HSE06 gives Mn4GaAlN2 in P-6m2, #187 a net magnetic moment of 1.53 μB/atom.
r²SCAN+rVV10 predicts that AuCu3-type LaBi3 (remark: metallic, and in good metals electrons carry most of the heat) has a bulk over shear modulus of 4.11, a longitudinal sound speed of 2.75 km/s, a transverse sound speed of 1.18 km/s, a mean sound speed of 1.33 km/s, a Debye temperature of 126 K and a minimum lattice thermal conductivity of 0.29 W/(m K).
r2SCAN gives MnFe2Al3 in Cmmm, #65 a volume of 15.5 Å³/atom.
HSE06 gives the Cd2Ge2AsP3(11-1) surface in C2, #5 (top layer CdP, then Ge, from the bulk band edges) a surface ionization energy of 5.39 eV.
r²SCAN+SOC predicts that GeSi5C2 in Pmm2, #25 (remark: doubtful: the average over energy may be far from the value at the Fermi level itself, and can even change the other way) has a density of states within about 0.2 eV of the Fermi level of 0.044 states/eV per atom.
BEEF-vdW predicts that a slab model of the (101) surface of Pt4Ag (thickness ≈ 10 Å, indexed as {531} in the underlying cubic cell) has a work function of 5.37 eV.
r²SCAN with HSE06 band edges gives a vanadium-on-Lu antisite in zircon-type lutetium vanadate in I41/amd, #141 (optimal growth conditions for forming the defect) a formation energy with Fermi level in mid gap of 1.21 eV.
HSEsol predicts that garnet-type Co3Al2Si3O12 has a lattice constant a of 11.356 Å. Experimentally, it has a = 11.46 Å (diffraction).
r²SCAN+rVV10 predicts that CsKGeSeS2 in C2/m, #12 has a field gradient Vzz (Cs) of 4.33 ×10²¹ V/m², a field gradient's asymmetry (Cs) of 0.09, a quadrupole coupling size (Cs) of 0.359 MHz, a highest NQR line (Cs) of 0.077 MHz, a field gradient Vzz (K) of 0.76 ×10²¹ V/m² and a field gradient's asymmetry (K) of 0.49.
r2SCAN predicts that TiNbMn in I4mm, #107 (remark: metallic, and in good metals electrons carry most of the heat) has a bulk over shear modulus of 2.74, a longitudinal sound speed of 6.04 km/s, a transverse sound speed of 2.99 km/s, a mean sound speed of 3.36 km/s, a Debye temperature of 406 K and a minimum lattice thermal conductivity of 1.1 W/(m K).
r2SCAN gives CsLi2(OH)3 in Cmcm, #63 a formation energy of -1.58 eV/atom.
r2SCAN predicts that CoIr7 in Fm-3m has a states at Fermi level with spin-orbit coupling of 0.76 per eV per atom and a cohesive energy with spin-orbit coupling of 6.18 eV/atom.
v2-sregTM gives HfZr3F8 in R3m a computed band gap of 1.30 eV.
r2SCAN gives MoO2 (molybdenum(IV) oxide) in I41/a, #88 a density of 6.46 g/cm³, an energy above competing phases of -53 meV/atom, a cohesive energy of 5.88 eV/atom and a states at Fermi level of 0.19 per eV per atom. In the lab, MoO2 (P21/c) shows a cohesive energy of 6.03 eV per atom (heats of formation). In the lab, MoO2 (distorted rutile, P21/c) shows a density of 6.47 g/cm³.
PBEsol gives MgMn3SeTe3 in C2, #5 (keeping the MgMn3STe3 lattice) a mean distance to the nearest neighbour of 2.539 Å and a mean distance from the Se site to its 4 nearest neighbours of 2.445 Å.
r2SCAN gives Nb3Mn6GaGe2 in Immm a net magnetic moment of 1.37 μB/atom.
HSE06 predicts that MgLa2HfO6 in R-3 (on the lattice of MgLa2GeO6) has a computed band gap of 6.53 eV.
r²SCANh predicts that Tl3VS4 (thallium vanadium sulfide) in I-43m, #217 has a volume of 27.3 Å³/atom. Experiment gives Tl3VS4 (I-43m) a volume of 26.41 Å³/atom (diffraction).
r²SCAN+SOC gives holes in MgGeN2 in I-42d a highest power factor over relaxation time (300 K) of 32 ×10¹⁰ W/(m K² s), a highest power factor over relaxation time (600 K) of 64 ×10¹⁰ W/(m K² s) and a highest power factor over relaxation time (900 K) of 73 ×10¹⁰ W/(m K² s).
r2SCAN gives Mg2Ni12Si7 in P-6, #174 a plasma frequency of 2.66 eV, a rms Fermi velocity of 2.57 ×10⁵ m/s, a resistivity times mean free path of 21.0 ×10⁻¹⁶ Ω m², a lowest plasma frequency of 2.66 eV, a highest plasma frequency of 2.67 eV and a resistivity times mean free path along best axis of 18.7 ×10⁻¹⁶ Ω m².
LDA gives LiFePb2O6 in R3, #146 a formation energy of -1.58 eV/atom.
r2SCAN predicts that Ca4Cu3AgTe4F4 in I-42m, #121 (remark: doubtful) has a hole mass (harmonic mean over directions) of 0.548 m_e.
r²SCAN+SOC gives Cs2MnBr4Cl2 in I4/mmm an orbital moments (spins along c, Mn) of 0.052 μB, an orbital moments (spins along [110], Mn) of 0.019 μB and an orbital moments (spins along [110], Br) of 0.008 μB.
r2SCAN predicts that NiPd3Zn in C2/m, #12 has a field gradient Vzz (Ni) of 1.69 ×10²¹ V/m², a field gradient's asymmetry (Ni) of 0.05, a quadrupole coupling size (Ni) of 6.61 MHz, a highest NQR line (Ni) of 3.31 MHz, a field gradient Vzz (Zn) of 2.04 ×10²¹ V/m² and a field gradient's asymmetry (Zn) of 0.47.